Simulation summary

ScTi3Rh12 (P4/mmm) by r2SCAN => shear modulus 123 GPa, Young's modulus 315 GPa, Poisson ratio 0.28, density 10.4 g/cm³, hydrostatic bulk modulus 238 GPa, universal anisotropy index 0.58
RbLiNpO3 (Cmcm) by r2SCAN+U => quadrupole coupling size (Li) 0.138 MHz, highest NQR line (Li) 0.076 MHz
ordered Cs0.5Rb1.5Te (P-4m2) by LDA => energy of formation -1.02 eV per atom
ZrCoRuSn (F-43m) by r2SCAN + SOC => orbital moments (spins along c, Co) 0.049 μB, orbital moments (spins along a, Co) 0.048 μB
Cu2PtBr5 (P1) by r2SCAN+rVV10 => nearest neighbours (Cu–Br) 2.36 Å, nearest neighbours (Pt–Br) 2.47 Å
Si2CGe (Fmm2), -1.6% uniaxial strain along [001] by HSE06 => lowest optical phonon at the zone centre (negative if imaginary) 160.2 cm⁻¹
M'-erbium orthotantalate by r2SCAN => electrons per atom (filled shells, Er 5d) 1.1, band centre from the valence band top (filled shells, Er 5d) -2.91 eV, electrons per atom (filled shells, Ta 5d) 2.3, band centre from the valence band top (filled shells, Ta 5d) -3.55 eV, electrons per atom (filled shells, O 2p) 4.9, band centre from the valence band top (filled shells, O 2p) -2.20 eV
SnCd2S2Se (I4mm) by PBEsol => volume 21.9 Å³ per atom
ZnIn2P2Te (Pmn21) by HSE06 => computed band gap 1.52 eV
Hf0.84La0.16O1.92 glass by r2SCAN (remark: a learned potential made the glass) => static dielectric constant 20.678
NbCo2Ti (Fm-3m) by LAK => net moment 0.76 μB per atom
LaAcH6 (R-3m) by r2SCAN shifted to the HSE06 gap => computed onset above band gap 0.61 eV, onset of direct absorption at 10 per μm 2.46 eV, direct absorption at 589 nm 6.7 per μm, efficiency of an ideal solar cell 0.5 μm thick by direct absorption 14.2 %
Li6UO6 (hexalithium uranate) (R-3m), +3% uniaxial strain along [1-100] by DD-RSH-CAM => computed band gap 6.54 eV
TlAg2InCl6 (R-3) by EV93 => mean electronic relative permittivity 3.187, long-wavelength refractive index (mean over directions) 1.785
Ni2MnGa (Fm-3m), (111) surface, ending in half a plane of Mn over Ni by r2SCAN => work function 3.84 eV
CuBiTe (C2/c), on the lattice of AuBiTe by BEEF-vdW => density of states within about 0.4 eV of the Fermi level 0.201 states/eV per atom
rhombohedral LaGaO3 (R-3c), Nd substituting for La, 25% Nd by mTASK => net spin moment of the cell 3 μB, largest spin moment on one atom 2.837 μB
Y(SeO3)F (P21/c), at 600 K by r2SCAN => frequency below which heat is carried in 100 nm grains (50%) 61 cm-1, frequency below which heat is carried in 100 nm grains (90%) 325 cm-1
LaEuZnTaO6 (Pc) by HSE06 => computed band gap with spin-orbit coupling 1.90 eV
Ti5WC5 (C2/m) by r2SCAN => computed band gap 0.00 eV
Mg3ZrTi2N6 (C2/m) by optB88-vdW => volume 10.6 Å³ per atom
SrMg(110) on top of GdGaO3(100) by r2SCAN+rVV10 (remark: this method failed a lab check: work of separation) => work of separation 1.54 J/m²
AgBi4F13 (I-4), interstitial H by r2SCAN with HSE06 band edges => transition level above valence band (+1/-1) 3.49 eV, transition level below conduction band (+1/-1) 2.18 eV
La6ZnSb2 (P-62m) by r2SCAN+rVV10 => states at Fermi level with spin-orbit coupling 0.60 per eV per atom
In2BiTe (R-3m), neutral indium-site vacancy (V_In), 28-atom cell, from the pure elements by PET-OMAD-S (machine-learned potential) => defect formation energy 0.43 eV
Bi2Si2O7 (C2/m), arsenic atom occupying a silicon lattice site (As_Si) by HSE06 => transition level above valence band (+1/-1) 2.27 eV, transition level below conduction band (+1/-1) 1.21 eV
MnSn2SbO8 (Cmmm) by r2SCAN+U shifted to the HSE06 gap => refractive index at 589 nm (along a) 2.09, refractive index at 589 nm (along b) 1.98, refractive index at 589 nm (along c) 2.07
Ni12Al3Si (P4/mmm) by r2SCAN => computed band gap 0.00 eV
NiPd2In3 (P-3m1), on the lattice of Pd2PtIn3 by HSE06 => density of states within about 0.2 eV of the Fermi level 0.273 states/eV per atom
ScMgAlO4 (R3m) by r2SCAN (remark: doubtful: two programs disagree under PBEsol) => mean lattice thermal conductivity at 300 K 23.40 W/(m K), lattice thermal conductivity along the c axis at 300 K 17.37 W/(m K), mean lattice thermal conductivity at 300 K with a single isotope of each element 23.55 W/(m K) [experiment: ScMgAlO4 (R-3m): thermal conductivity 4.2 W/(m K) (295 K, laser flash); ScMgAlO4 (R-3m): thermal conductivity 6.2 W/(m K) (295 K, dc heated bar)]
AuRh(SO4)2 (C2/m) by HSE06 => electronic permittivity 3.39, refractive index 1.84, birefringence 0.149, reflectance below the gap 0.088, electronic polarisability 17.7 Å³ per formula unit
WInCl6 (F-43m) by revTPSS => density of states within about 0.2 eV of the Fermi level 1.064 states/eV per atom